Calculated properties

VV⁰ in 3C-SiC with back Sn at (−2, −0.5, −1.25)% strain / VASP (PBE) / spin-Hamiltonian parameter D 1673 MHz / rhombic fine-structure parameter E 26.8 MHz
Y2Co17 (P63/mmc) / DFT-r2SCAN / calculated energy band gap 0.00 eV; vs measured: Y2Co17 (Th2Zn17 type, R-3m): band gap 0 eV (metallic, no gap)
AgSbCl (No. 164) / r2SCAN+rVV10 / cell volume per atom 28.3 Å^3/atom
alpha-Sn (Fd-3m), +0.75% biaxial strain in the (110) plane / PET-OMAD-S (machine-learned potential) / E_strain 0.948 meV/atom / mean in-plane stress (negative in compression) 0.578 GPa
AgAlI4 (I41/a) / r2SCAN+rVV10 (remark: without LO-TO splitting) / ω_max(Γ) 366 cm^-1
nickeline (NiAs) (P63/mmc), +1% biaxial strain in the (0001) plane / DFT-r2SCAN / cell volume per atom 14.2 Å^3/atom; vs measured: unstrained NiAs (P63/mmc): volume 14.07 Å³/atom (diffraction)
C15 TaV2 (Fd-3m), +1% biaxial strain in the (001) plane / PET-OMAD-S (machine-learned potential) / cell volume per atom 14.7 Å^3/atom; vs measured: unstrained TaV2 (Fd-3m): volume 15.29 Å³/atom (diffraction)
MoPo2 (No. 194) / r2SCAN+D4 / cell volume per atom 28.1 Å^3/atom
TaTe2 (No. 160) / r2SCAN+rVV10 / abs(P(EF)) 17 %
BiPt4Te3 (Imm2) / DFT-r2SCAN / magnetic moment 0.00 μB/atom
BeLiH3 (No. 5) / DFT-r2SCAN / calculated energy band gap 5.09 eV
wurtzite BeS (P63mc) / PET-OMAD-S (machine-learned potential) / cell volume per atom 14.2 Å^3/atom
BaNa3KP2 (No. 160) / r2SCAN+rVV10 / cell volume per atom 27.0 Å^3/atom
BiSbTe3 (No. 160), 2D sheet, N = 3 layers / PBE+D3(BJ) / cleavage energy Ecl 0.47 J/m²
ScNaSe2 (No. 166) / DFT-PBEsol / Debye temperature (elastic) 311.9 K
AgK2P (No. 63) / r2SCAN+rVV10 (remark: without LO-TO splitting) / ω_max(Γ) 301 cm^-1